| Compound | Symmetry | Functional | Result | experimental value |
|---|---|---|---|---|
| Fr$_{2}$LiMn$_{3}$F$_{12}$ | R$\bar{3}$ | r²SCAN+U | energy above hull 0.0 meV/atom; density 4.98 g/cm³; formation energy with spin-orbit coupling -2.963 eV/atom | - |
| Cs$_{3}$TlTh$_{2}$Te$_{6}$ | C2/m | r²SCAN+rVV10 | energy above hull 9 meV/atom; cohesive energy 4.02 eV/atom; density 5.91 g/cm³; formation energy with spin-orbit coupling -1.309 eV/atom | - |
| Nb4Te17I4 | C2/c | r²SCAN+rVV10 | energy above hull 4 meV/atom; cohesive energy 3.38 eV/atom; density 5.85 g/cm³; formation energy with spin-orbit coupling -0.356 eV/atom | - |
| WP$_{4}$O$_{12}$ | C2/c | r²SCAN+U | energy above hull 34 meV/atom; density 3.79 g/cm³ | - |
| Ra$_{3}$In$_{2}$O$_{6}$ | I4/mmm | DFT (r2SCAN) | energy above hull 0.0 meV/atom; cohesive energy 4.69 eV/atom; density 8.24 g/cm³; formation energy with spin-orbit coupling -2.303 eV/atom | - |
| K$_{2}$UO$_{4}$ | Pbam | DFT (r2SCAN) | energy above hull 13 meV/atom; cohesive energy 5.49 eV/atom; density 5.20 g/cm³; formation energy with spin-orbit coupling -2.870 eV/atom | K2UO4 (I4/mmm): formation enthalpy -1920 kJ/mol (298.15 K, solution calorimetry) |
| Gd(SO$_{4}$)Cl | P2$_{1}$/c | DFT (r2SCAN) | energy above hull 0.0 meV/atom; cohesive energy 5.16 eV/atom; density 4.68 g/cm³ | - |
| K$_{2}$Ag$_{2}$ThTe$_{4}$ | C2/m | r²SCAN+rVV10 | energy above hull 0.0 meV/atom; cohesive energy 3.77 eV/atom; density 5.93 g/cm³; formation energy with spin-orbit coupling -1.039 eV/atom | - |